Calculations on Sn2Ge2Si3C [Pm] with r2SCAN yield an average bond length from Ge to its 4 closest atoms of 2.395 angstrom and an average bond length from Sn to its 4 closest atoms of 2.537 angstrom. With r2SCAN, we obtain for RuSbO4 [I41md, No. 109] a magnetization M of 0.0 μB per atom. With LAK, we obtain for rock-salt ZrC [Fm-3m] a volume of 13 Å³/atom. Measurements on it find a volume of 12.98 Å³/atom (298 K, diffraction). Calculations on Np2LaTl3Se6 [C2/m, No. 12] with r²SCAN+rVV10 shifted to the HSE06 gap yield a RI (long-wavelength limit) of 2.71, an optical permittivity ε_opt of 7.37, a real part of the complex refractive index at 589 nm of 3.10, a zero-frequency electronic birefringence Δn(0) of 0.136, an optical anisotropy Δn (589 nm) of 0.416 and a direct absorption onset at α = 1 μm⁻¹ of 2.36 eV. Calculations on In3Y2Si2 [C2/m, No. 12] with r2SCAN yield a formation energy per atom of -0.5 eV atom⁻¹. With r2SCAN, we obtain for CuPt4La [P-6m2, No. 187] a D(E_F) with spin-orbit interaction of 0.76 per eV per atom and an E_coh with spin-orbit coupling of 5.48 eV atom⁻¹. With HSE06, we obtain for an As-for-Y substitution in melt-quenched amorphous Y2O3 (remark: this method missed its lab check; a learned potential made the glass; only 2 of 5 sites gave a value) a site-to-site standard deviation of the vertical transition level (+2 → +1) relative to the valence band maximum of 0.15 eV. With r²SCAN with HSE06 band edges, we obtain for Si on Ga's site in LiGaW2O8 [P2/c] (remark: further charges may be stable) a luminescence band width at 300 K for capture of a hole by the defect with charge 0 of 0.67 eV. With r²SCAN+U, we obtain for the neutral O vacancy in WNbBa2O6 [Fm-3m, No. 225] (O-rich growth conditions) a defect formation energy of 6.4 eV. With r²SCAN with HSE06 band edges, we obtain for a Bi self-interstitial in BiB3O6 (bismuth triborate) [Pca21, No. 29] an E_ZPL (hole capture, initial charge +1) of 2.80 eV, a relaxation energy for hole capture in charge state +1 of 0.77 eV, an average phonon energy for hole capture in charge state +1 of 75 meV, a classical hole capture barrier (q = +1) of 1.34 eV, a vertical emission energy for radiative hole capture by the +1 state of 2.03 eV and a luminescence band width at 300 K for capture of a hole by the defect with charge +1 of 0.60 eV. With r2SCAN, we obtain for Ga3ZnCa3 [C2/m, No. 12] an ε_2 at 3 eV excluding the intraband (Drude) term of 9.4 and an ε_2 at 5 eV excluding the intraband (Drude) term of 5.3. With r²SCAN+rVV10 shifted to the HSE06 gap, we obtain for C10H20N2O2 [P-1, No. 2] a principal refractive index at 589 nm (47° from a) of 1.52, a refractive index n for 589 nm light polarised at 38° to the c axis of 1.62 and a refractive index at 589 nm for light polarized at 33° to b of 1.65. Calculations on NiIrCrTa [Pmmm, No. 47] with HSE03 yield a magnetization M of 0.5 μB per atom. Calculations on SnTl2K2Br6 [C2/m, No. 12] with r²SCAN+rVV10 shifted to the HSE06 gap yield a principal refractive index at 589 nm (32° from a) of 2.04, a RI at 589 nm (along b) of 2.15 and a refractive index n for 589 nm light polarised at 52° to the c axis of 2.17. With r²SCAN+rVV10, we obtain for MgGa2Se4 [I-4] a CBM effective mass of 0.22 m0. With r2SCAN, we obtain for Sn2NiBaGe (101) [I4mm, No. 107] (Ba-terminated, with Sn and Ni beneath) a vacuum work function of 1.8 eV.